Calculated properties

monoclinic Na2C2O4N8·3H2O in C2, #5 was studied in r2SCAN, where its Na phonon band center equals 181 1/cm, its C phonon band center equals 905 1/cm, its O phonon band center equals 421 1/cm, its N phonon band center equals 741 1/cm and its H phonon band center equals 1696 1/cm.
Within HSE06 + spin-orbit coupling, hole carriers in tetragonal Ag5(PO4)Se in P4/nmm, #129 is found to have a thermoelectric power at 600 K and a carrier density of 1e+18 cm⁻³ of 663 μV K⁻¹, a thermoelectric power at 600 K and a carrier density of 1e+19 cm⁻³ of 465 μV K⁻¹, a thermoelectric power at 600 K and a carrier density of 1e+20 cm⁻³ of 272 μV K⁻¹ and a thermoelectric power at 600 K and a carrier density of 1e+21 cm⁻³ of 112 μV K⁻¹.
BaSm2FeS5 in I4/mcm was studied in r2SCAN, where its average net Bader charge per Ba atom equals 1.52 e, its average net Bader charge per Sm atom equals 1.92 e, its average net Bader charge per Fe atom equals 1.03 e and its average net Bader charge per S atom equals -1.28 e.
Within r²SCAN+U, tetragonal BaSr4Fe5O15 in P4/mmm, #123 (remark: metallic, and in good metals electrons carry most of the heat) is found to have a B/G ratio of 1.61, a speed of sound (longitudinal) of 7.16 km s⁻¹, a transverse wave speed cT of 4.18 km s⁻¹, an average elastic wave velocity vm of 4.63 km s⁻¹, a Debye temperature of 609 K and a minimal lattice thermal conductivity (k_min) of 1.7 W m⁻¹ K⁻¹.
CaZnF4 in I41/a was studied in r2SCAN, where its √⟨u²⟩ per Cartesian component for Ca at 298 K equals 0.097 angstrom, its √⟨u²⟩ per Cartesian component for Zn at 298 K equals 0.111 angstrom and its √⟨u²⟩ per Cartesian component for F at 298 K equals 0.131 angstrom.
An interstitial Ag atom (Ag(i)) in 3C-silicon carbide in F-43m, #216 was studied in a hydrogen-like model (on r²SCAN's band mass) (remark: a hydrogen-like estimate), where its DD-RSH-CAM donor ionization energy equals 0.04 eV.
Within r²SCAN+rVV10, monoclinic K2SrMgCl6 in P21/c, #14 is found to have a conduction-band effective mass of 0.41 m_e.
cubic Ta2NbRh in Fm-3m, #225 was studied in r2SCAN, where its V/N equals 17 Å³ per atom.
monoclinic La2SiO4(CN2) in P21/c, #14 was studied in r2SCAN, where its modulus of rigidity equals 43.7 GPa, its Young's modulus (Y) equals 114 GPa, its Poisson ratio (ν) equals 0.30, its crystal density equals 5.06 g/cm3, its bulk modulus under hydrostatic loading equals 93.8 GPa and its universal anisotropy equals 0.63.
triclinic C8H14O4 in P1, #1 was studied in r²SCAN+rVV10, where its hole eff. mass (11° from [111]) equals 3.2 m_e, its hole eff. mass (4° from [01−1]) equals 12 m_e and its hole effective mass mh* at 17° from [100] equals 22 m_e.
Fe on Al's site in wurtzite AlN in P63mc was studied in HSE06, where its zero-phonon line energy E_ZPL for capture of a hole by the defect with charge -1 equals 3.30 eV, its Franck–Condon shift for hole capture at charge -1 equals 0.68 eV, its mean phonon energy ħω for hole capture at q = -1 equals 87 meV, its lower limit of the Huang-Rhys parameter for hole capture at q = -1 equals 7.9, its crossing-point barrier for nonradiative multiphonon hole capture by the center in charge state -1 equals 2.51 eV and its luminescence band maximum for radiative capture of a hole by the defect with charge -1 equals 2.62 eV.
Within r²SCAN+U, trigonal ZnCoTeO6 in P-31c, #163 (T = 300 K) is found to have a third-order force as a percentage of the second-order force for classical thermal displacements of 14, a Γ_4ph as a percentage of Γ_total for heat-carrying phonons of 7 and a coherences' conductivity κC as a percentage of total lattice thermal conductivity of 5.
A neutral As vacancy (next to 2 Ga and 2 In) in InGa3NAs3 in Pm (32-atom cell) was studied in r2SCAN, where its average outward displacement of the defect's nearest neighbors equals -0.243 angstrom and its maximum host-atom displacement equals 0.987 angstrom.
Within HSE06, orthorhombic Rh4AgLi in Pmmm, #47 ([010]–[001] shear strain: +3.6%) is found to have a DOS within ~0.2 eV of EF of 0.652 states/eV per atom, an E(ε) − E(0) of 5.319 meV atom⁻¹ and a stress in shear of 3.365 GPa.
Within r2SCAN, tetragonal Ba3Yb2O5Te in P4/mmm, #123 is found to have an average net Bader charge per Ba atom of 1.49 e, an average net Bader charge per Yb atom of 2.04 e, an average net Bader charge per O atom of -1.43 e and an average net Bader charge per Te atom of -1.39 e.
orthorhombic TiTaMo2 in Pmmm, #47 was studied in r2SCAN, where its crystal density equals 10.75 g/cm3, its mean nearest-neighbor separation equals 2.704 angstrom, its unit-cell parameter a equals 3.197 angstrom, its unit-cell parameter b equals 4.363 angstrom, its cell parameter along the c axis equals 4.661 angstrom and its mean bond length between the Mo site and its 8 nearest neighbours equals 2.765 angstrom.
As measured, HfGe (Pnma) has a band gap of 0 eV (metallic, no gap). orthorhombic HfGe in Cmcm, #63 was studied in HSE06, where its calculated Eg equals 0.0 eV.
Within r2SCAN, the (001) surface of TiNiIrPt in Pmmm (ending in NiPt over TiIr and, on the other side, ending in TiIr over NiPt) is found to have an average surface formation energy of 2.79 J/m^2 and an average isotropic surface stress (positive = tensile) of 2.1 N/m.
Within DD-RSH-CAM+SOC, trigonal Cs2AgRhCl6 in P-3m1, #164 ((10-10) biaxial strain, ε = -2%) is found to have a calculated Eg of 4.9 eV.
NbIrCuGa in F-43m was studied in r2SCAN, where its m*_DOS (electrons) equals 0.78 m_e, its effective conduction band density of states (300 K) equals 1.7e+19 cm^-3, its ΔE to next CB equals 0.16 eV, its effective mass of a hole (m*h) equals 1.1 m_e, its density-of-states mass md* for holes equals 4.8 m_e and its valence-band effective DOS at 300 K equals 2.7e+20 cm^-3.
Within HSE06, a configurationally random alloy of Cu2ZnSi0.75Ge0.25Te4 in I-42m, #121 is found to have a calculated Eg of 0.8 eV.
Within LDA, orthorhombic BaAu2HfSe4 in I222, #23 (using the BaAg2HfSe4 cell parameters) is found to have a calculated smallest valence-to-conduction band gap at the same k-point of 0.854 eV.
monoclinic Rb3Tl2US6 in C2/m, #12 was studied in r²SCAN+rVV10, where its mean Rb Bader volume equals 27.9 Å^3, its mean Tl Bader volume equals 27.3 Å^3, its mean U Bader volume equals 17.9 Å^3 and its mean S Bader volume equals 31.4 Å^3.
Within r2SCAN, the (001) monoclinic Ti2FeSi2 surface in C2/m, #12 (Ti-terminated, with Si beneath) is found to have a directionally averaged tensile surface stress of 1.2 N/m.
orthorhombic La2Mg4NiCu in Amm2, #38 was studied in r2SCAN, where its absolute value of the nuclear quadrupole coupling constant of copper equals 35.2 MHz and its Cu NQR frequency ν_NQR (highest line) equals 17.7 MHz.
monoclinic Bi3WO7 in C2, #5 was studied in r²SCAN+U, where its m*_DOS (electrons) equals 5.9 m_e, its effective conduction band density of states (300 K) equals 3.6e+20 cm^-3, its spacing of the two lowest conduction bands in the spin channel of the CBM equals 0.01 eV, its effective mass of a hole (m*h) equals 4.6 m_e, its density-of-states mass md* for holes equals 3.8 m_e and its valence-band effective DOS at 300 K equals 1.9e+20 cm^-3.
Within r²SCAN+rVV10 shifted to the HSE06 gap, orthorhombic Pr(HPO3)(H2PO2)·2H2O in P212121, #19 (remark: 4f levels left out) is found to have a direct absorption edge (α = 1 μm⁻¹) of 7.43 eV, a calculated E_onset − Eg of 0.28 eV, a direct absorption edge (α = 10 μm⁻¹) of 7.81 eV, a direct contribution to the absorption coefficient at 589 nm of 0.00 per μm and an ideal solar cell efficiency for a 0.5 μm thick absorber with direct absorption only of 0.0 %.
Within r2SCAN, the (100) surface of LaSi in Cmcm (ending in LaSi over LaSi) is found to have a specific surface energy of 1.3 J/m^2.
Within HSE06, cubic ZrTaRu2 in Fm-3m, #225 is found to have an incompressibility of 237 GPa.
Na2MnSiO4 in Pc was studied in r²SCAN+U, where its phonon free energy Fph(50 K) equals 71 meV atom⁻¹, its phonon free energy Fph(100 K) equals 69 meV atom⁻¹, its phonon free energy Fph(200 K) equals 59 meV atom⁻¹, its phonon free energy Fph(298 K) equals 42 meV atom⁻¹, its phonon free energy Fph(600 K) equals -45 meV atom⁻¹ and its phonon free energy Fph(1000 K) equals -216 meV atom⁻¹.
Within r2SCAN, tetragonal Fe2IrGa in P4/mmm, #123 is found to have an unscreened Drude plasma frequency ħω_p of 4.88 eV, a minimum Drude plasma frequency over polarization directions of 3.81 eV, a ħω of the lowest plasmon of 18.66 eV, a negative of the ratio of the real to the imaginary part of the permittivity at 633 nm of 0.26, a fraction of incident sunlight absorbed by an opaque specimen of 38 % and a light transmittance τv of a 10 nm layer of 19 %.
tetragonal Ba3Y2O5Cl2 in I4/mmm, #139 was studied in r²SCAN + spin-orbit coupling, where its band gap Eg including spin-orbit coupling (r2SCAN) equals 4.17 eV.